Simulation summary

- La2PtGa7 (P4mm): r2SCAN bulk modulus 85 GPa
- tetragonal Fe₄Al₃Si (P4/mmm): r2SCAN bulk modulus 166 GPa
- trigonal Cs₄Au₆S₅ (P31m): r²SCAN+rVV10 bulk modulus 17 GPa
- monoclinic Ag₂HgSnSTe₃ (Cc): N12 bulk modulus 41 GPa
- MnN (F-43m): r²SCAN+rVV10 bulk modulus 161 GPa; vs experiment: MnN (I4/mmm): bulk modulus = 173 GPa (powder, X-ray diffraction in a diamond anvil cell)
- Zr3Pd4Bi2Sb2 (I-42m): r2SCAN bulk modulus 106 GPa
- tetragonal CaHfTaIr₂ (I4̄m2): r2SCAN bulk modulus 149 GPa
- orthorhombic Ru₂PtMn (Pmmm): MACE-MPA-0 (machine-learned potential) bulk modulus 248 GPa
- monoclinic Ca₃Ni₄Al₇ (C2/m): r2SCAN bulk modulus 84 GPa
- Mo2Co5NiAl4 (I4/mmm): SevenNet-l3i5 (machine-learned potential) bulk modulus 210 GPa
- orthorhombic CaTi₃VSiN₃ (Cmcm): r2SCAN bulk modulus 126 GPa
- rhombohedral Ti₃VSb₂(PO₄)₆ (R3): r²SCAN+U bulk modulus 72 GPa
- tetragonal Ti₃ZnIn₂ (P4/mmm): PET-MAD-S 1.6 (machine-learned potential) bulk modulus 96 GPa
- monoclinic BaMg₁₁Zn (C2/m): r2SCAN bulk modulus 36 GPa
- hexagonal MoNi₂Al (P6₃/mmc): PBEsol bulk modulus 212 GPa
- MgAg4Bi (F-43m): r2SCAN bulk modulus 78 GPa
- In2TaNb2S6 (R32): r²SCAN+rVV10 bulk modulus 38 GPa
- monoclinic Sr₄TeSe₃ (P2/c): r²SCAN+rVV10 bulk modulus 44 GPa
- triclinic C₆H₈Cu₂Mo₃N₆O₁₀ (P1̄): r²SCAN+rVV10 bulk modulus 29 GPa
- hexagonal SrPd₂Ag₃ (P6/mmm): r2SCAN bulk modulus 89 GPa
- tetragonal TiNi₂Al₅ (I4/mmm): r2SCAN bulk modulus 136 GPa
- tetragonal Ti₂Ge (I4/mmm): r2SCAN bulk modulus 130 GPa
- monoclinic AgInSeS (Cc): r²SCAN+rVV10 bulk modulus 52 GPa
- orthorhombic CaYIr₂Ga (Imm2): HSE06 bulk modulus 116 GPa
- tetragonal BaSrO₂ (P4/mmm): MACE-MPA-0 (machine-learned potential) bulk modulus 73 GPa
- orthorhombic NbMnP₂ (Pnma): r2SCAN bulk modulus 136 GPa
- orthorhombic Th₂Fe₂In (Cmmm): r2SCAN bulk modulus 74 GPa
- triclinic Ca₂Al₇GaO₁₄ (P1): SevenNet-0 (machine-learned potential) bulk modulus 109 GPa
- rhombohedral LaGe₃ (R3̄m): r2SCAN bulk modulus 70 GPa
- tetragonal La₄YSe₅ (I4/mmm): r²SCAN+rVV10 bulk modulus 78 GPa
- Ba2ScAg3Bi4 (P-4m2): r²SCAN+rVV10 bulk modulus 49 GPa
- Nb2MoSb (Ama2): r2SCAN bulk modulus 200 GPa